At the r2SCAN level, an yttrium substitutional on aluminum (Y_Al) in a-Al0.4O0.6 (mean over sites) (remark: the same calculation in HSE06 failed its lab check; a learned potential made the glass) shows a (1+/0) donor level above the valence band of 0.04 eV and a (0/1-) acceptor level above the valence band of 4.60 eV. At the r²SCAN+rVV10 level, Na2ReO3 (space group P63/mcm) shows a shear modulus of elasticity of 39 GPa and a modulus of elasticity of 96 GPa. According to r²SCAN-L, rhombohedral ScCuO2 (+1.5% biaxial strain in the (0001) plane) has a cell volume per atom of 13 Å3/atom. When unstrained ScCuO2 (R-3m) is measured, the volume is 12.75 Å³/atom (diffraction). According to r²SCAN with HSE06 band edges, a nitrogen substitutional on oxygen (N_O) in dimagnesium silicate (Mg2SiO4) (space group Cmc21) (site 4a at 0 0.01 0.25) (remark: further charges may be stable) has an emission linewidth at 300 K for electron capture by the 0 charge state of 0.92 eV. At the HSE06 level, a (100) slab of Ca2 Cu3 O5 (space group Cmmm) (5.8 Å film) (remark: doubtful: it includes the strain energy of another functional's geometry) shows a surface energy of 1.0 J m-2. According to r2SCAN, Y2GeO5 (space group C2/c) (at 600 K) has a median free path of the heat carriers of 9.4 nm, a v_median of heat-carrying phonons of 2.8 km/s and a κ-weighted median phonon relaxation time of 2.9 ps. At the r²SCAN with HSE06 band edges level, a fluorine substitutional on oxygen (F_O) in Ge1 O14 Ti3 Y4 (space group R-3m) (site 18h at 0.14 0.86 0.69) (remark: further charges may be stable) shows a (1+/0) donor level above the valence band of 3.77 eV and a (1+/0) donor level below the conduction band of 0.72 eV. According to r²SCAN with HSE06 band edges, a sulfur substitutional on fluorine (S_F) in Bi4 F13 K1 (space group I-4) (site 8g at 0.12 0.77 0.28, in the growth that favours it most) (remark: further charges may be stable) has a formation energy at the VBM for charge state +3 of -5.98 eV, a formation energy at the VBM for charge state +2 of -2.73 eV, a formation energy at the VBM for charge state 0 of 2.27 eV and a formation energy at the VBM for charge state -1 of 4.92 eV. According to r²SCAN+U, Ag3 Cu1 F8 (space group C222) has an energy above the ground-state hull of 83 meV/atom and a volumetric mass density of 4.72 g cm⁻³. At the PBEsol level, ordered CuGa0.5Al0.5Se2 (space group I-42m) shows a wavenumber of the lowest-lying optical phonon at the Brillouin zone centre (negative if imaginary) of 64.17 1/cm. According to r2SCAN, LN-type zinc metatitanate has a mean Bader effective charge Q_B of Zn of 1.38 e, a mean Bader effective charge Q_B of Ti of 2.34 e and a mean Bader effective charge Q_B of O of -1.24 e. At the r²SCAN+D4 level, ordered Hf0.5Ti0.5SiTe (space group P4mm) shows a formation enthalpy of -0.7 eV atom⁻¹. At the r2SCAN level, Au1 La1 O3 Sr1 (space group Cmcm) shows a cell volume per atom of 19 Å3/atom. According to r2SCAN, YMg3Pd2 (space group Immm) has a N_4d(E_F) of Y in states/(eV·Y atom) of 0.92 and a N_4d(E_F) of Pd in states/(eV·Pd atom) of 0.11. According to LDA, Ca1 Mg1 Se2 (space group R-3m) has a formation enthalpy of -1.7 eV atom⁻¹. According to r²SCAN+rVV10, CsInSe2 (space group C2/c) has a 46 component of the elastic stiffness tensor in Voigt notation of 0.0 GPa. According to r2SCAN, Ac1 Ba2 N4 Pa1 (space group P2/m) has a DOS at E_F with SOC of 0.07 per eV per atom. At the r2SCAN level, Ag2 O7 Ta2 (space group Fd-3m) shows a DOS at E_F with SOC of 0.33 per eV per atom. At the r²SCAN+rVV10 level, a-As23Ge12Sb25Se40 (remark: a learned potential made the glass; this method failed its lab check; its conductivities tend to be low) shows a 600 K thermal conductivity by the Allen-Feldman (AF) method of 0.152 W/m-K. According to r²SCAN+U, Ce3PuO4Cl4 (space group P4mm) has an effective DOS N_v (T = 300 K) of 1e+21 cm^-3 and a splitting between the top valence band and the next same-spin band of 0.14 eV. At the r2SCAN level, Ba1 Cr4 S7 (space group P21/c) (at 600 K) shows a lattice thermal conductivity along the a axis of 0.73 W/m-K, a lattice thermal conductivity along the b axis of 0.77 W/m-K and a κ_L along c of 1.1 W/m-K. According to PET-OMat-S (machine-learned potential), Ga1 In2 N4 Y1 (space group Amm2) (remark: without LO-TO splitting) has a highest optical phonon frequency at Γ of 616 1/cm. At the r2SCAN level, Ge6 Ir4 Y1 (space group I-42m) shows a 11 component of the elastic stiffness tensor in Voigt notation of 291 GPa, a 12 component of the elastic stiffness tensor in Voigt notation of 98.3 GPa, a 13 component of the elastic stiffness tensor in Voigt notation of 106 GPa, a 33 component of the elastic stiffness tensor in Voigt notation of 311 GPa, a 44 component of the elastic stiffness tensor in Voigt notation of 80.0 GPa and a 66 component of the elastic stiffness tensor in Voigt notation of 34.8 GPa. According to r2SCAN, Fe6 In1 Sc12 (space group Im-3) has a N_3d(E_F) of Sc in states/(eV·Sc atom) of 0.79, a N_3d(E_F) of Fe in states/(eV·Fe atom) of 0.62, a N_5s(E_F) of In in states/(eV·In atom) of 0.009 and a N_5p(E_F) of In in states/(eV·In atom) of 0.33.